Calculated properties

DFT (r2SCAN) predicts that Rb2PuO3 (C2/m) has a spontaneous magnetization of 0.41 T.
hybrid DFT (HSE06) predicts that SrCr2(SeO3)4 (No. 10) has a theoretical smallest valence-to-conduction band separation at the same k-point of 4.76 eV.
HISS gives BaPdGa (P-6m2) a lowest zone-center optical phonon frequency (negative if imaginary) of 74.37 cm-1.
DFT (r2SCAN) gives Na2PtTeO6 (No. 163) (T/K = 600) an a-axis phonon thermal conductivity κ_ph of 5.5 W/(m K), a b-axis lattice thermal conductivity of 5.5 W/(m K) and a lattice thermal conductivity along the c axis of 1.3 W/(m K).
r2SCAN with spin–orbit coupling gives the tantalum iron silicide TaFeSi (No. 189) a m_L(Ta) with spins along the c direction of -0.004 Bohr magnetons, a m_L(Fe) with spins along the c direction of 0.098 Bohr magnetons, a Ta orbital moment for magnetization along [120] of -0.002 Bohr magnetons and a Fe orbital moment for magnetization along [120] of 0.094 Bohr magnetons.
r2SCAN+U gives MnTa2(P2O7)3 (No. 14) an electron DOS effective mass of 4.8 m_e, a conduction-band effective DOS at room temperature of 2.7e+20 cm⁻³, an energy separation to the next conduction band of the same spin of 0.00 eV, an energy distance to the bottom of the conduction band of opposite spin of 0.03 eV, a hole effective mass m_h* of 46 m_e and a DOS effective mass m*_DOS (holes) of 12 m_e.
hybrid DFT (HSE06) gives K5HCl4 (No. 166) a theoretical smallest valence-to-conduction band separation at the same k-point of 5.33 eV and a theoretical energy gap including spin-orbit interaction of 4.70 eV.
DFT (r2SCAN) gives intermetallic ScNbRu2 (No. 225) an average volume of scandium atoms by Bader partitioning of 9.4 Å^3, an average volume of niobium atoms by Bader partitioning of 13.9 Å^3 and an average volume of ruthenium atoms by Bader partitioning of 20.2 Å^3.
r2SCAN+rVV10 predicts that the strontium palladium antimonide SrPdSb (No. 187) has an absolute value of the nuclear quadrupole coupling constant of palladium of 134 MHz, a highest Pd NQR frequency of 40.3 MHz, a Sb-site V_zz of -4.28 ×10²¹ V/m², an asymmetry parameter η of the Sb EFG tensor of 0.00, an absolute value of the nuclear quadrupole coupling constant of antimony of 56.1 MHz and a highest Sb NQR frequency of 16.8 MHz.
r2SCAN+rVV10 gives a cubic Ir(100)/tetragonal CaMoO4(001) stack a shortest film–substrate distance of 2.02 Å and a dipole potential step across the interface of 1.25 eV.
hybrid DFT (HSE06) predicts that the barium lanthanum titanium oxide Ba2LaTi2O7 (No. 139) has a largest absolute integrated magnetization in any Ti atomic sphere of 0.30 Bohr magnetons.
r2SCAN+rVV10 gives the cadmium indium selenide CdIn2Se4 (No. 121) a first-neighbor distance r(In–Se) of 2.60 Å and a first-neighbor distance r(Cd–Se) of 2.65 Å.
DFT (r2SCAN) gives the strontium nickel rhodium carbide Sr4NiRh2C5 (No. 12) an Im ε_inter at ħω = 3 eV of 7.6 and an Im ε_inter at ħω = 5 eV of 3.7.
r2SCAN with HSE06 band edges predicts that the point defect Nb_Zr in calcium zirconium oxide Ca2ZrO4 (No. 55) has an unpaired electron count at charge +1 of 0.00 and an unpaired electron count at charge 0 of 1.
r2SCAN+rVV10 predicts that a (121)-oriented Tl2P2S6 surface (No. 71) has a surface energy σ of 0.23 J m-2.
DFT (r2SCAN) gives orthorhombic SrCeO3 an ε_∞ of 4.76, a vibrational part of the static dielectric constant of 22.6, a refractive index n of 2.18, a double refraction of 0.021, a normal-incidence reflectivity from ε_∞ of 0.138 and an electronic polarizability of 10.6 Å³ per formula unit.
r2SCAN+rVV10 predicts that the manganese scandium selenide Mn2Sc2Se5 (No. 12) has a highest magnetic moment on any atom of 4.35 Bohr magnetons, a spontaneous magnetization of 0.00 T and an energy change from FM to the most stable non-FM ordering of -95 meV per magnetic atom.
hybrid DFT (HSE06) predicts that intermetallic SrYIn (No. 62) has a theoretical band gap of 0.21 eV.
DFT (r2SCAN) predicts that the lanthanum titanium oxide La2Ti2O7 (No. 12) (T/K = 600) has a third-order force as a percentage of the second-order force for classical thermal displacements of 22, a 4ph percentage of the scattering rate of heat-carrying modes of 22 and a percentage of lattice thermal conductivity from wave-like tunnelling of 26.
In the lab, C6H2B2Cl2O4 (P-1) shows a = 4.411, b = 6.761, c = 7.515 Å (100 K, diffraction, on the paper's own axes). HSE06+D3 predicts that C6H2B2Cl2O4 (No. 2) has an a-axis lattice constant of 4.496 Å, a unit cell dimension b of 6.798 Å, a c of 7.662 Å, a ρ_calc of 1.771 g/cm³, an average nearest-neighbour interatomic distance of 1.345 Å and a min. C–1NN distance of 1.079 Å.
r2SCAN+rVV10 gives Y4SbAsSe2 (No. 10) an Y 4d partial density of states at the Fermi level per eV per Y atom of 0.59, a Sb 5s partial density of states at the Fermi level per eV per Sb atom of 0.003, a Sb 5p partial density of states at the Fermi level per eV per Sb atom of 0.11, an As 4s partial density of states at the Fermi level per eV per As atom of 0.004, an As 4p partial density of states at the Fermi level per eV per As atom of 0.073 and a Se 4p partial density of states at the Fermi level per eV per Se atom of 0.070.
hybrid DFT (HSE06) predicts that ordered Ba2In0.5Ga2.5Si (No. 44) (remark: doubtful: the cell and its end members may not have kept one structure) has an energy relative to the composition-weighted average of Ba2Ga3Si and Ba2In3Si in their P-6m2 forms of 6.084 meV per atom.
DFT (r2SCAN) predicts that the calcium rhodium nitride Ca3RhN3 (No. 63) has an Im ε_inter at ħω = 3 eV of 6.3 and an Im ε_inter at ħω = 5 eV of 4.7.
r2SCAN+U+rVV10 gives the sodium chromium chloride Na5CrCl8 (No. 65) a Cr-site V_zz of 1.32 ×10²¹ V/m², an asymmetry parameter η of the Cr EFG tensor of 0.04, an absolute value of the nuclear quadrupole coupling constant of chromium of 4.79 MHz and a highest Cr NQR frequency of 2.40 MHz.
hybrid DFT (HSE06) predicts that the lithium nickel bromide LiNiBr4 (No. 14) has a largest absolute integrated magnetization in any Ni atomic sphere of 1.27 Bohr magnetons and a largest absolute integrated magnetization in any Br atomic sphere of 0.10 Bohr magnetons.
r2SCAN+rVV10 gives a (321)-oriented AsS3 surface (No. 199) (remark: perhaps lowered by a distortion) a surface energy σ of 0.40 J m-2.
DFT (r2SCAN) predicts that intermetallic La2Rh3CuAl4 (No. 115) has a spectral extent of optical hyperbolicity of 0.00 eV and an avg. Im ε_inter for λ from 800 to 2500 nm of 39.
DFT (r2SCAN) gives intermetallic YAu2Sn (No. 194) an average volume of yttrium atoms by Bader partitioning of 15.6 Å^3, an average volume of gold atoms by Bader partitioning of 24.8 Å^3 and an average volume of tin atoms by Bader partitioning of 23.4 Å^3.
a dielectric-dependent hybrid with spin–orbit coupling predicts that the β-Al1.5In0.25Ga0.25O3/β-AlGaO3 interface grown on β-Ga2O3(010) has a CBO (second layer relative to the first layer) of 0.137 eV, a theoretical E_g(first layer) of 6.176 eV and a theoretical E_g(second layer) of 6.116 eV.
r2SCAN+rVV10 gives the silver scandium telluride AgScTe2 (No. 166) an E_f of -0.87 eV atom⁻¹.
DFT (r2SCAN) gives Rh(Se2O5)(SeO4) (Cc) a Rh-site V_zz of -15.1 ×10²¹ V/m² and an asymmetry parameter η of the Rh EFG tensor of 0.39.
HISS+SOC predicts that InGa2B2As5 (No. 44) has a theoretical band gap of 1.23 eV.